WN(0001)/Ca₂Ta₂O₇(110) interface by r2SCAN+rVV10 (remark: this method failed a lab check: work of separation) → work of separation 1.41 J/m²
rhombohedral IrTe₆Cl₃ (#167) by r2SCAN+rVV10 → elastic constant (C11) 42.6 GPa, elastic constant (C12) 13.1 GPa, elastic constant (C13) 13.9 GPa, elastic constant (C33) 66.2 GPa, elastic constant (C44) 4.6 GPa, elastic constant (C14) 5.9 GPa
La2Pd4Ga3Al (P-4m2) by r²SCAN → energy of formation -0.88 eV/atom
tetragonal WPt₂Cu (#123) by HISS+SOC → elastic Debye temperature 352.5 K
tetragonal Zn₂GeSiN₄ (#82), conduction electrons by r2SCAN + SOC → Seebeck coefficient at 600 K (doping 1e+18 per cm³) -414 μV/K, Seebeck coefficient at 600 K (doping 1e+19 per cm³) -223 μV/K, Seebeck coefficient at 600 K (doping 1e+20 per cm³) -76 μV/K
tetragonal MnFe₂MgN (#123) by MACE-MPA-0 (machine-learned potential) → shear modulus (Hill average) 73.82 GPa, Young's modulus (Hill average) 186.7 GPa, elastic constant C11 255.4 GPa, elastic constant C12 106.5 GPa, elastic constant C13 61.62 GPa, elastic constant C33 228.8 GPa
orthorhombic HgZn₂S₃ (#43), native Zn interstitial by r2SCAN with HSE06 band edges → unpaired electrons (charge +2) 0.00, unpaired electrons (charge +1) 1, unpaired electrons (charge 0) 0.00
monoclinic CoCl₃ (#12) by G0W0+BSE → energy of the lowest bright exciton 3.940 eV, onset of strong absorption (10 per μm) 3.946 eV, reflectance at 589 nm 14.56 %, refractive index at 589 nm 2.234
a-GeSbSe (atomic ratio Ge:Sb:Se = 24:40:36) by r2SCAN+rVV10 (remark: a learned potential made the glass; this method failed its lab check; its conductivities tend to be low) → Allen-Feldman thermal conductivity (100 K) 0.144 W/(m K), Allen-Feldman thermal conductivity (150 K) 0.151 W/(m K), Allen-Feldman thermal conductivity (200 K) 0.154 W/(m K), Allen-Feldman thermal conductivity (250 K) 0.155 W/(m K), Allen-Feldman thermal conductivity (400 K) 0.157 W/(m K), Allen-Feldman thermal conductivity (500 K) 0.157 W/(m K)
trigonal Ba₃CaGe₂O₈ (#164) by r²SCAN → elastic constant (C11) 142 GPa, elastic constant (C12) 49.1 GPa, elastic constant (C13) 44.6 GPa, elastic constant (C33) 199 GPa, elastic constant (C44) 41.4 GPa, elastic constant (C14) -9.7 GPa
a-In–Hf–Zn–O (26.5 at.% In, 7.5 at.% Hf, 5.5 at.% Zn and 60.4 at.% O) by r2SCAN+rVV10 (remark: a learned potential made the glass) → density 7.328 g/cm³, Young's modulus 116.230 GPa, mean coordination of the cations 5.572, mean bond length 2.129 Å, formation energy -2.176 eV/atom
magnetite (Fe₃O₄) (#227) by PBE → volume 10.5 Å³/atom; vs observed: volume 10.56 Å³/atom (diffraction)